DFT results

HSE06+SOC predicts that holes in CdMgSeTe (R3m, rhombohedral) has a Seebeck coefficient at 600 K and a carrier concentration of 1e+18 cm⁻³ of 524 uV/K, a Seebeck coefficient at 600 K and a carrier concentration of 1e+19 cm⁻³ of 327 uV/K, a Seebeck coefficient at 600 K and a carrier concentration of 1e+20 cm⁻³ of 144 uV/K and a Seebeck coefficient at 600 K and a carrier concentration of 1e+21 cm⁻³ of 41 uV/K.

DFT-r2SCAN gives D022 Pd3Ta (I4/mmm, tetragonal) (ε_[100] = +0.8%, uniaxial) a mean atomic volume of 15.3 Å³ per atom. In the lab, unstrained Pd3Ta (I4/mmm) shows a volume of 15.01 Å³/atom (diffraction).

DFT-PBEsol gives BaCaO6RaS (F-43m, cubic) an isotropic Poisson ratio (VRH) of 0.264, a polycrystalline longitudinal elastic wave velocity vl of 5.761 km s⁻¹, a speed of sound (shear waves, polycrystal) of 3.263 km s⁻¹ and a θD from elastic constants of 459.2 K.

DFT-HSE06 gives SrMgBr2 (R-3m) a theoretical band gap Eg of 1.16 eV.

r2SCAN+rVV10 predicts that Ba2GeNZn (P21/m, monoclinic) has a saturation magnetic polarisation Js of 0.034 T and a spin polarization P at the Fermi energy of -51 %.

DFT-HSE06 predicts that VW2 (I4/mmm) has a lowest zone-center optical phonon frequency (negative if imaginary) of 162.4 cm^-1.

r2SCAN+rVV10 gives CCl5Pr3 (C2/c, monoclinic) a 46 component of the elastic stiffness tensor in Voigt notation of 0.4 GPa.

DFT-r2SCAN gives Hf6N (P-31c, trigonal) an intraband plasma frequency of 2.36 eV, a vF,rms of 2.51 ×10⁵ m/s, a ρλ of 24.3 ×10⁻¹⁶ Ω m², a smallest principal plasma frequency of 2.01 eV, a maximum plasma energy ħω_p of 2.93 eV and a ρ × λ (best axis) of 15.8 ×10⁻¹⁶ Ω m².

DFT-r2SCAN predicts that NbTa6W3 (P21/m, monoclinic) has a ρλ along the worst axis of 9.43 ×10⁻¹⁶ Ω m².

DFT-r2SCAN gives PdCu5Al2 (Pbam) a bulk modulus B0 of 157 GPa.

DFT (LDA) predicts that palladseite (Pd17Se15) has a mean atomic volume of 18.1 Å³ per atom. Measurements on it find a volume of 18.64 Å³/atom (diffraction).

r2SCAN+rVV10 gives C20H12N2O4Pb (P-1) a theoretical minimum vertical gap between the valence and conduction bands of 2.47 eV and a bandgap calculated with spin–orbit coupling (SOC) of 2.45 eV.

r2SCAN+rVV10 predicts that CoSb2Y6 (P-62m, hexagonal) has a Fermi-level DOS projected onto Y 4d orbitals (per eV per Y atom) of 0.63, a Fermi-level DOS projected onto Co 3d orbitals (per eV per Co atom) of 0.32, a Fermi-level DOS projected onto Sb 5s orbitals (per eV per Sb atom) of 0.009 and a Fermi-level DOS projected onto Sb 5p orbitals (per eV per Sb atom) of 0.061.

DFT-r2SCAN gives TaRh2Ni (P4/mmm) a cell parameter a of 3.854 Å, a c-axis lattice parameter of 3.688 Å, a theoretical density of 13.50 g/cm^3 and a mean nearest-neighbour distance of 2.667 Å.

mBEEF gives NSc6Sn2 (Fm-3m, cubic) a mean atomic volume of 20.2 Å³ per atom.

DFT-HSE06 predicts that Hf2Nb3Pt (R-3m, rhombohedral) has an E_f of -0.40 eV per atom.